First-principles data

| Formula | Space group | Case | experimental value | Functional | Volume [Å³ per atom] |
|---|---|---|---|---|---|
| orthorhombic ordered Zr₀.₅Ti₀.₅Nb₂Cd | Pmmm, No. 47 | (2+2) SL | - | r2SCAN+D3(BJ)-ATM | 18.6 |
| NbCo3Al2 | P4/mmm | at 20 GPa | - | DFT-LDA | 10.9 |
| Zn3P2S8 | P-4n2 | - | volume 21.31 Å³/atom (diffraction) | GGA-PBEsol | 20.8 |
| RhPS | P213 | - | - | DFT-LDA | 14.5 |
| orthorhombic CdSiPBi | I2₁2₁2₁, No. 24 | +1.2% uniaxial deformation along [010] | - | AM05 | 26.4 |
| orthorhombic MnCl₂·H₂O | Pnma, No. 62 | - | volume 16.01 Å³/atom (298 K, diffraction) | r2SCAN+U+rVV10 | 15.5 |
| tetragonal IrCuAl₆ | P4/mmm, No. 123 | - | - | r2SCAN meta-GGA | 14.3 |
| tetragonal Sr₄La₂MgRu₂O₁₂ | P4/nmm, No. 129 | - | - | r2SCAN meta-GGA | 13.6 |